Computed values

r2SCAN+rVV10 gives Bi2Te3 (bismuth telluride) (space group Fmm2) an a-axis hole mass mh,a of 0.24 mₑ, a m*h,b of 0.36 mₑ and a hole effective mass along [001] of 0.75 mₑ. As measured, Bi2Te3 (R-3m) has a hole mass of 0.21 m_e (300 K). As measured, Bi2Te3 (rhombohedral, quintuple-layer structure, R-3m) has a hole mass of 0.08 m_e (in the basal plane, cyclotron resonance).
r2SCAN predicts that K3GeO3(NH2) (space group P-1) has a hole eff. mass (19° from [101]) of 23 mₑ and a hole eff. mass (20° from [110]) of 29 mₑ.
r2SCAN gives Sr2BiScO6 (strontium bismuth scandium oxide) (space group P2_1/c) a hole effective mass at 4 degrees from the direction perpendicular to the ab plane of 4.0 mₑ, a m*h,b of 4.4 mₑ and a hole eff. mass (4° from a) of 4.6 mₑ.
r2SCAN+U gives Cu2 Ni1 O5 Si1 (space group C2/m) a m*h,b of 3.0 mₑ, a hole effective mass at 22° from the normal to the bc plane of 5.5 mₑ and a hole effective mass at 22 degrees from the crystallographic c direction of 7.8 mₑ.
r2SCAN+rVV10 predicts that C10H17NO (space group P-1) has a hole effective mass at 22° from the normal to the bc plane of 2.1 mₑ and a hole effective mass at 13 degrees from the crystallographic c direction of 20 mₑ.
r2SCAN+U predicts that groutite (MnO(OH)) has a m*h,b of 3.1 mₑ, an a-axis hole mass mh,a of 5.3 mₑ and a hole effective mass along [001] of 6.3 mₑ.
r2SCAN predicts that GdAcO3 (gadolinium actinium oxide) (space group Pnma) has a hole effective mass along [001] of 3.1 mₑ, an a-axis hole mass mh,a of 3.9 mₑ and a m*h,b of 10 mₑ.
r2SCAN+rVV10 predicts that Cs5S3 (cesium sulfide) (space group I4/m) has an ab-plane hole mass of 2.4 mₑ and a hole effective mass along [001] of 5.8 mₑ.